Calculated properties

## Li₃Mn₂PuSe₆ (No. 12)
r2SCAN results
atomic volume: 20.8 Å^3/atom

## YPdAu₂ (No. 69)
r2SCAN results
atomic volume: 18.8 Å^3/atom

## Cs₄CuSb₂Br₁₂ (No. 12)
r2SCAN+rVV10 results
atomic volume: 33.8 Å^3/atom

## SbGaS₃ (No. 161)
WC results
atomic volume: 21.9 Å^3/atom

## zinc blende BeS (No. 216), -1% biaxial strain parallel to (001)
PBEsol results
atomic volume: 14.0 Å^3/atom

## RbCd2InCl6 (C2/c)
r2SCAN+rVV10 results
atomic volume: 28.9 Å^3/atom

## Co₅Ge₇ (No. 107)
r2SCAN results
atomic volume: 13.6 Å^3/atom

## Fe2NiPd (P4/nmm)
r2SCAN results
atomic volume: 12.5 Å^3/atom

## Rb2CaCl2I2 (I4/mmm)
r2SCAN+D3(BJ) results
atomic volume: 37.4 Å^3/atom

## Cs₄IrSO₃ (No. 8)
PBEsol results
atomic volume: 27.9 Å^3/atom

## Al₂B₅N₆P (No. 160)
PET-MAD-S 1.6 (machine-learned potential) results
atomic volume: 8.0 Å^3/atom

## NbAl (P4/nmm)
PBEsol results
atomic volume: 17.0 Å^3/atom

## Sc₅Ge₂Bi₂ (No. 64)
r2SCAN results
atomic volume: 22.8 Å^3/atom

## NaMg4Sb3 (P4/mmm), at 2 GPa
PBEsol results
atomic volume: 26.9 Å^3/atom

## Sr₂CeYCu₂RuO₁₀ (No. 107)
r2SCAN+U results
atomic volume: 12.4 Å^3/atom

## YHfSn (No. 129)
r2SCAN results
atomic volume: 25.8 Å^3/atom

## zinc-blende AlAs (F-43m), -2% biaxial strain in the (111) plane
r2SCAN+D4 results
atomic volume: 22.0 Å^3/atom
measured: unstrained AlAs (F-43m): volume 22.67 Å³/atom (diffraction)

## SnS₂ (No. 60)
PBEsol results
atomic volume: 22.1 Å^3/atom

## Fr₃(SO₄)₂ (No. 12)
r2SCAN results
atomic volume: 21.0 Å^3/atom

## Fe₄AlSi₃ (No. 123)
r2SCAN results
atomic volume: 10.4 Å^3/atom

## BaSrHgP₂ (No. 36)
MS-B86bl results
atomic volume: 29.1 Å^3/atom

## Hg₂MoO₃(SeO₃) (No. 57)
r2SCAN results
atomic volume: 15.8 Å^3/atom

## xenotime-type ScAsO₄
r2SCAN results
atomic volume: 11.5 Å^3/atom

## Ba₂IrCoCd₄ (No. 38)
SevenNet-l3i5 (machine-learned potential) results
atomic volume: 26.8 Å^3/atom

## Pd₅Ag₂Se (No. 107)
optB86b-vdW results
atomic volume: 16.1 Å^3/atom

## TaNb₃CN₃ (No. 99)
r2SCAN results
atomic volume: 10.9 Å^3/atom

## Cd₆STe₅ (No. 12)
PBEsol results
atomic volume: 25.7 Å^3/atom

## Y3Sc3RhSi2 (Amm2)
r2SCAN results
atomic volume: 22.6 Å^3/atom

## VSb₂ (No. 140), -1% biaxial strain parallel to (110)
PBEsol results
atomic volume: 19.2 Å^3/atom
measured: unstrained VSb2 (I4/mcm): volume 20.18 Å³/atom (293 K, diffraction)

## Ga₂AlIn₄P₇ (No. 44)
PET-OMat-S (machine-learned potential) results
atomic volume: 23.9 Å^3/atom

## Ir₅Pt₄ (No. 139)
r2SCAN results
atomic volume: 14.7 Å^3/atom

## Nb₂O₃ (No. 15)
PBEsol results
atomic volume: 11.1 Å^3/atom